First-principles data

SnO2 (tin(IV) oxide) (Pa-3, no. 205), cell parameters taken from PbO2; DFT-r2SCAN; computed band-gap energy 0.15 eV [measured: SnO2 (phase not stated): band gap 3.5 eV (approximate value, undoped n-type)]
cubic barium zirconium oxide (Pm-3m, no. 221), initial space group: Pm-3m; B3LYP; computed band-gap energy 5.11 eV [measured: band gap 4.8 eV (cubic perovskite, powder, UV-visible spectroscopy)]
Br4Se4TiZr (C2, no. 5), cell parameters taken from ZrTiS4Br4; rVV10; lowest optical phonon frequency at Γ (imaginary shown as negative) 57.69 cm-1
Co4RhV (F-43m, no. 216); DFT-r2SCAN (remark: doubtful); magnetic moment per atom 0.97 μ_B/atom
SSi2Zn (R3m, no. 160); DFT-HSE06; computed band-gap energy 1.79 eV
sodium/beryllium telluride (001); r²SCAN with HSE06 band edges (remark: this method failed a lab check: a barrier's change between two contacts on one III–V crystal; this method failed a lab check: a barrier's change between two nitrides or other such compounds on Si or Ge); n-type barrier height 1.14 eV; p-type barrier height 1.27 eV
Ni2IrPt (R-3m); r²SCAN with spin–orbit coupling; μ_orb of Pt (spins ∥ c) 0.025 Bohr magnetons
AuGaSe2 (P4_2/m, no. 84), (110) plane strained biaxially by +2%, remaining dimensions unchanged; PET-OMat-S (machine-learned potential) (remark: without LO-TO splitting); highest optical phonon frequency at Γ 266 cm-1
Gd3MoO7 (Pnma, no. 62); r²SCAN+U; bulk modulus 139 GPa
Cu2ZnGeSe2S2 (Pmn21), S vacancy, site 2a at 0 0.34 0.11, in the growth that favours it most; r²SCAN with HSE06 band edges (remark: further charges may be stable); defect formation enthalpy with the Fermi energy at midgap 1.69 eV
La3RhSi3 (C2/m, no. 12); DFT-r2SCAN; magnetic moment per atom 0.00 μ_B/atom
Al4CO4 (aluminium tetraoxycarbide) (Cmc2_1, no. 36), (110) face, Al-terminated, with Al and CO2 beneath, from the bulk band edges; DFT-r2SCAN; VBM depth below vacuum 5.63 eV
Ni2Se4W (I-42m, no. 121); r²SCAN+rVV10; density of states at the Fermi level with spin-orbit coupling 0.57 per eV per atom
CoSiZr (P6_3mc, no. 186); PBEsol+DMFT; maximum PM-phase persistent d-shell moment 0.262 Bohr magnetons; largest instantaneous d-shell magnetic moment 1.430 Bohr magnetons; quasiparticle mass enhancement 1/Z 1.322
Al3Ge3ILi4O12 (P-43n, no. 218); DFT-r2SCAN; number of electrons in occupied 2p states per O atom 5.2; DOS-weighted average of E − E_VBM over occupied O 2p states -3.09 eV; number of electrons in occupied 5p states per I atom 5.6; DOS-weighted average of E − E_VBM over occupied I 5p states -0.05 eV
CrLaO6Sb (Cc, no. 9), for T = 600 K; r²SCAN+U; cubic anharmonic force as a percentage of the harmonic force at classical thermal displacements 21; percent 4-phonon contribution to τ⁻¹ of heat-carrying phonons 9; coherence contribution to lattice thermal conductivity in percent 22
orthorhombic diantimony triselenide; r²SCAN+rVV10; C44 5.9 GPa; C55 13.0 GPa; C66 9.9 GPa
Mg2STe (P1, no. 1); DFT-PBEsol; volume per atom 27.4 Å^3/atom
CsFH2Sr (P4/mmm, no. 123), at 1.5 gigapascals; DFT (LDA); volume per atom 19.8 Å^3/atom
CrAsO4 (Imma), (100) surface, ending in O (out of 3 O) over CrAsO2, from the bulk band edges; DFT-HSE06; VBM depth below vacuum 9.52 eV
Cl4Na6O (R-3c, no. 167); DFT-r2SCAN; hole effective mass along [001] 0.93 mₑ
C16H14Br2N2O2 (P2_1/c, no. 14); r²SCAN+rVV10 shifted to the HSE06 gap; refractive index n for 589 nm light polarised at 33° to the c axis 1.66; real part of the refractive index for E ∥ b at 589 nm 1.81; RI at 589 nm (vibration direction 40° from a) 2.08
ZrSnO4 (C2/c); DFT-HSE06; high-frequency relative permittivity 4.43; index of refraction (n) 2.10; birefringence 0.090; reflectivity below the band gap 0.127; electronic polarizability 8.76 Å³ per formula unit
AgPSr (P6_3/mmc, no. 194), hole carriers; r²SCAN with spin–orbit coupling (remark: The undoped crystal's own electrons and holes change the coefficient by 10 μV/K or more up to 10¹⁸ per cm³ at 600 K and up to 10¹⁹ at 900 K, and the second set's often at heavier doping and lower temperature too. Those values hang on the gap, and on giving electrons and holes the same relaxation time. r2SCAN usually makes a gap too narrow. HSE06 gives these bands a gap of 0.89 eV); S at carrier concentration 1e+18 cm⁻³ and T = 900 K 219 μV K⁻¹; S at carrier concentration 1e+19 cm⁻³ and T = 900 K 303 μV K⁻¹; S at carrier concentration 1e+20 cm⁻³ and T = 900 K 157 μV K⁻¹